DFT results

- MnIrCoGe [F-43m, #216]: hybrid DFT (HSE06) ΔE_f -0.47 eV atom⁻¹
- MoMnIrGe [F-43m, #216], [001] axis strained by +2%, remaining dimensions unchanged: DFT (r2SCAN) (remark: doubtful) net magnetic moment μ 0.52 μB per atom
- TaFe2In [Fm-3m]: DFT (PBEsol) calculated VBM–CBM gap 0.00 eV
- amorphous hafnium yttrium magnesium oxide (Hf0.8Y0.11Mg0.09O1.855): r2SCAN+rVV10 (remark: a learned potential made the glass) density ρ 8.510 g/cm3, tensile modulus 129.259 GPa, average coordination number of the cations 6.181, average bond distance 2.118 angstrom, energy of formation ΔE_f -3.698 eV atom⁻¹
- film of MnGa(110) on BeS(110): r2SCAN+rVV10 minimum distance across the interface d_min 2.38 angstrom, interface dipole potential -0.17 eV
- CaSb2S3O [Cm]: DFT (PBEsol) (remark: without LO-TO splitting) highest phonon wavenumber at q = 0 (without LO–TO splitting) 512 cm^-1
- IrSe2F [P3m1, #156]: r2SCAN+rVV10 shifted to the HSE06 gap static refractive index n(0) 3.03, high-frequency dielectric constant 9.15, real part of the complex refractive index at 589 nm 3.58, birefringence Δn at long wavelengths 0.678, birefringence at 589 nm 1.059, optical absorption edge at 1 μm⁻¹ (direct transitions only) 2.46 eV
- CdAsP [I212121]: DFT (r2SCAN) density ρ 5.06 g/cm3, decomposition energy (negative if stable) 30 meV atom⁻¹, cohesive energy of the solid 2.59 eV atom⁻¹
- AgLaPtAu [R3m, #160]: DFT (PBEsol) bulk modulus B 96 GPa
- BaSrMnS3 [Pnma, #62]: r2SCAN+rVV10 ΔE_f -2.03 eV atom⁻¹
- SrRuO3 [P21/m, #11]: r2SCAN and HSE06 frequency of the most intense IR-active phonon 430 cm^-1, intensity of the strongest IR band 1270 km/mol, total intensity of the IR-active modes 3597 km/mol, maximum polar-mode LO frequency ω_LO 842 cm^-1
- Mg3YCu3(0001) surface [P63/m, #176], slab thickness = 6.5 Å: PET-MAD-S 1.6 (machine-learned potential) surface energy per unit area 1.13 J/m²
- InAlN2 [Pmc21, #26], 600 K: DFT (r2SCAN) median mean free path of heat-carrying phonons 150 nm, median velocity of the phonons responsible for heat conduction 3.5 km s⁻¹, median relaxation time of heat-carrying phonons 42 ps
- Pd12Sn3Sb [P4/mmm, #123]: DFT (r2SCAN) (remark: metallic, and in good metals electrons carry most of the heat) B/G ratio 2.77, longitudinal speed of sound 4.65 km s⁻¹, transverse acoustic velocity 2.29 km s⁻¹, v_m 2.58 km s⁻¹, Debye temperature (Θ_D) 304 K, minimum lattice thermal conductivity κ_min 0.81 W/mK
- NaZnHf2F11 [C2/m, #12]: DFT (r2SCAN) electron effective mass at 10° from the c axis 1.3 m0, b-axis electron effective mass 1.6 m0, effective electron mass at 10° to the a* axis 2.0 m0
- KMgBr3 [Pnma]: r2SCAN+rVV10 density ρ 3.57 g/cm3, decomposition energy (negative if stable) 26 meV atom⁻¹, cohesive energy of the solid 3.25 eV atom⁻¹
- wurtzite CdSe: hybrid DFT (HSE06) isotropic shear modulus 16.2 GPa, Young's modulus of a randomly oriented polycrystal 43.9 GPa, orientation-averaged Poisson's ratio 0.354, C11 73.1 GPa, C12 41.7 GPa, C13 35.0 GPa; vs measured: shear modulus 15.3 GPa, Young's modulus 41 GPa (polycrystal, 298 K), Poisson's ratio 0.37, C11 74.1 GPa (hexagonal, single crystal, constant electric field), C12 45.2 GPa (single crystal, 298 K), C13 39.3 GPa (hexagonal, point group 6mm, single crystal)
- Ca2SrBr6 [P-62m, #189]: DFT (PBEsol) lowest optical phonon frequency at Γ (imaginary shown as negative) -67.55 cm^-1
- FeCoSn4(110) surface [I422, #97], Sn-terminated, with FeCo beneath: DFT (r2SCAN) WF 4.41 eV
- C9H7BrCuN3O2 [P-1]: r2SCAN+rVV10 bulk modulus B 23 GPa
- Nb7Ni [Im-3m, #229]: hybrid DFT (HSE06) bulk modulus B 187 GPa
- K4BeP2 [R-3m]: DFT (r2SCAN) mean clamped-ion dielectric constant 3.979, direction-averaged n(0) 1.995
- Mg3ZnO4 [P4/mmm]: hybrid DFT (HSE06) calculated direct band gap 5.373 eV
- YAlO3 [P3m1], -1% biaxial strain in the (0001) plane: GAM atomic volume 13.1 Å3/atom; vs measured: unstrained YAlO3 (P63/mmc): volume 12.34 Å³/atom (diffraction)